## C8H9I3O2Te (P-1, Z = 2, 293 K, diffraction)
Lab-measured results
cell volume V: 713.1 Å³

## CdH8C6I2N4 (C2/c, Z = 4, 296 K, diffraction)
Lab-measured results
cell volume V: 1179 Å³

## Co2MnGe (L2_1, Fm-3m, Z = 4)
Lab-measured results
cell volume V: 190.1 Å³

## Nb2Al (P42/mnm, 30 atoms per cell)
Lab-measured results
cell volume V: 511.7 Å³

## C6H5O2N3 (P212121, Z = 4, 296 K, diffraction)
Lab-measured results
cell volume V: 642.1 Å³

## GdAs (Fm-3m, 8 atoms per cell, 298 K)
Lab-measured results
cell volume V: 201.4 Å³

## Gd3Al5O12 (garnet, Ia-3d, Z = 8, X-ray diffraction)
Lab-measured results
cell volume V: 1777 Å³

## Be2SiO4 (phenacite, R-3, hexagonal axes, Z = 18, 298 K, X-ray diffraction)
Lab-measured results
cell volume V: 1112 Å³

## P3Pb5IO12 (P63/m, Z = 2, diffraction)
Lab-measured results
cell volume V: 636.8 Å³

## C10H5ClNO (P-1, Z = 2, 300 K, diffraction)
Lab-measured results
cell volume V: 377.2 Å³

## Sc (P63/mmc, 2 atoms per cell, 298 K)
Lab-measured results
cell volume V: 50.15 Å³

## NpSi (Cmcm, Z = 8, diffraction)
Lab-measured results
cell volume V: 336.7 Å³

## NpP4S12 (I41/a, 68 atoms per cell, 100 K, diffraction)
Lab-measured results
cell volume V: 1616 Å³

## Ba3Fe2TeO9 (alloy, P63/mmc, Z = 2, 3 K, neutron powder diffraction)
Lab-measured results
cell volume V: 406.3 Å³

## ReH4NO4 (I41/a, 40 atoms per cell, 40 K, diffraction)
Lab-measured results
cell volume V: 446.5 Å³

## Cu4Pd (P42/m, Z = 4, diffraction)
Lab-measured results
cell volume V: 248.7 Å³

## NiPo (NiAs type, P63/mmc, 4 atoms per cell, 298 K)
Lab-measured results
cell volume V: 76.75 Å³

## C7H5N2O2 (P-1, Z = 2, 298 K, diffraction)
Lab-measured results
cell volume V: 337.1 Å³

## HgB2(CN)8 (P-3m1, 19 atoms per cell)
Lab-measured results
cell volume V: 318.4 Å³

## MgCrO4 (Cmcm, 24 atoms per cell, diffraction)
Lab-measured results
cell volume V: 282.8 Å³

## Ba2SnO4 (I4/mmm, 14 atoms per cell, diffraction)
Lab-measured results
cell volume V: 226.3 Å³

## BaGeF6 (BaSiF6 type, R-3m, hexagonal axes, Z = 3)
Lab-measured results
cell volume V: 328.1 Å³

## SmFe4Cu3O12 (Im-3, Z = 2, 100 K, diffraction)
Lab-measured results
cell volume V: 401.2 Å³

## BaWO4 (H0_4 type, I41/a, 24 atoms per cell)
Lab-measured results
cell volume V: 403.5 Å³

## Fe3N (ε, P6322, 8 atoms per cell)
Lab-measured results
cell volume V: 83.79 Å³

## GdCuS2 (P21/c, 16 atoms per cell, diffraction)
Lab-measured results
cell volume V: 300.6 Å³

## Cs4Sn2Au7 (R-3m, hexagonal axes, 39 atoms per cell, structure determination)
Lab-measured results
cell volume V: 1186 Å³

## EuCrGeO5 (Pbam, 32 atoms per cell, diffraction)
Lab-measured results
cell volume V: 360.6 Å³

## DyClO (P4/nmm, 6 atoms per cell, 295 K, powder X-ray diffraction)
Lab-measured results
cell volume V: 101.3 Å³

## Co2P (Pnma, Z = 4, diffraction)
Lab-measured results
cell volume V: 132.5 Å³

## LiSn4Ir (I4/mcm, Z = 4, diffraction)
Lab-measured results
cell volume V: 488.4 Å³

## AgZnF3 (Pm-3m, 5 atoms per cell, powder)
Lab-measured results
cell volume V: 62.67 Å³